Measured properties

compound & method & cell volume V [Å³] \\
\hline
Gd3Fe5O12 (garnet, Ia-3d, Z = 8, powder, glycine/nitrate ratio 0.75, X-ray diffraction) & experiment & 1938 \\
CsPbI3 (β, tetragonal perovskite, P4/mbm, 10 atoms per cell, high-temperature phase) & experiment & 490.8 \\
TaTe4 (P4cc, 10 atoms per cell, diffraction) & experiment & 288.9 \\
VPbSeO5F (Pbca, 72 atoms per cell, 293 K, diffraction) & experiment & 1041 \\